compound	space group	theory	remark	result	lab value
RuSiO4	Pmma	r2SCAN meta-GGA	-	largest atomic moment 0.67 μB; magnetisation 0.00 T; lead of parallel spins over the best other order -97 meV per magnetic atom	-
tetragonal Co₂Pd₅AlS₂ (cobalt palladium aluminum sulfide)	I4/mmm, no. 139	r2SCAN meta-GGA	-	largest atomic moment 1.39 μB; magnetisation 0.26 T; size of the spin polarisation at Fermi level 18 %; lead of parallel spins over the best other order 11 meV per magnetic atom	-
rhombohedral MgFe(CO₃)₂	R-3, no. 148	r²SCAN+rVV10	-	largest atomic moment 3.45 μB; magnetisation 0.00 T; lead of parallel spins over the best other order -1 meV per magnetic atom	-
monoclinic MnAs₄ (manganese arsenide)	C2/m, no. 12	r2SCAN meta-GGA	-	largest atomic moment 3.71 μB; magnetisation 0.00 T; size of the spin polarisation at Fermi level 0.00 %; lead of parallel spins over the best other order -8 meV per magnetic atom	-
antiperovskite Fe₃NiN	-	r2SCAN meta-GGA	-	largest atomic moment 2.57 μB; magnetisation 1.94 T; size of the spin polarisation at Fermi level 72 %; lead of parallel spins over the best other order 102 meV per magnetic atom	saturation moment per atom = 1.43 μB (powder)
tetragonal AlNb₃O₈ (aluminum niobium oxide)	P-4m2, no. 115	r2SCAN meta-GGA	the magnetic order is undecided	largest atomic moment 0.54 μB; magnetisation 0.11 T; size of the spin polarisation at Fermi level 66 %; lead of parallel spins over the best other order 2.1 meV per magnetic atom	-
Heusler Rh₂MnGe	-	r²SCAN+rVV10	-	largest atomic moment 3.86 μB; magnetisation 1.07 T; size of the spin polarisation at Fermi level 85 %; lead of parallel spins over the best other order 155 meV per magnetic atom	saturation moment per atom = 1.155 μB (saturation magnetisation)
rhombohedral Pd₈Pt₇WF₄₈ (palladium platinum tungsten fluoride)	R-3, no. 148	r²SCAN0	the magnetic order is undecided	largest atomic moment 1.52 μB; magnetisation 0.19 T	-
monoclinic Mo₃TcO₁₁ (molybdenum technetium oxide)	Cm, no. 8	r²SCAN+U	-	largest atomic moment 1.32 μB; magnetisation 0.00 T; lead of parallel spins over the best other order -169 meV per magnetic atom	-
orthorhombic Ba₂CuCoN₂ (barium copper cobalt nitride)	Pbcm, no. 57	r2SCAN meta-GGA	-	largest atomic moment 1.47 μB; magnetisation 0.00 T; lead of parallel spins over the best other order -35 meV per magnetic atom	-
triclinic NaGdCuGe₂₄Si₃₂P₅	P1, no. 1	r2SCAN meta-GGA	the magnetic order is undecided	largest atomic moment 7.02 μB; magnetisation 0.06 T; lead of parallel spins over the best other order -0.1 meV per magnetic atom	-
tetragonal Ni-Cu compound Ni₄Cu₃	I4/mmm, no. 139	r2SCAN meta-GGA	the magnetic order is undecided	largest atomic moment 0.72 μB; magnetisation 0.00 T; size of the spin polarisation at Fermi level 0.00 %; lead of parallel spins over the best other order -3 meV per magnetic atom	-